Calculated properties

| Compound | Space group | Case | Method | Remark | Mean atomic volume [A^3/atom] | experimental value |
|---|---|---|---|---|---|---|
| intermetallic Nb2Ti4Mo3 | P-3m1 | - | SevenNet-0 (machine-learned potential) | doubtful: it relaxed to a cell whose proportions differ from the given one's by over 8% | 17 | - |
| lutetium selenide LuSe5 | Cmcm | +3% (010) biaxial strain | rev-vdW-DF2 | - | 28 | - |
| Zr3Rh2Cu | P4/mmm | - | r2SCAN | - | 18 | - |
| LaSb3Se6 | P21/m | - | r2SCAN+rVV10 | - | 29 | - |
| Fr3PbHg2F9 | P-3m1 | - | r2SCAN | - | 21 | - |
| CdZn4S5 | Cmc21 | - | r2SCAN | - | 21 | - |
| intermetallic Fe5In | P-3m1 | - | HSE06 | - | 14 | - |
| InSb3N2As2 | P3m1 | - | HSE12 | doubtful: it relaxed to a cell whose proportions differ from the given one's by over 8% | 28 | - |
| Sn4SiGe5 | R3m | - | PET-OMAD-S (machine-learned potential) | - | 27 | - |
| Tl2ZnB2O5 | P1 | - | r2SCAN | - | 16 | - |
| Ru2PtBa6O12Cl2 | P-3m1 | - | r2SCAN | - | 19 | volume = 19.04 Å³/atom (diffraction) |
| YBiS3 | P21/m | - | r2SCAN+rVV10 | - | 26 | - |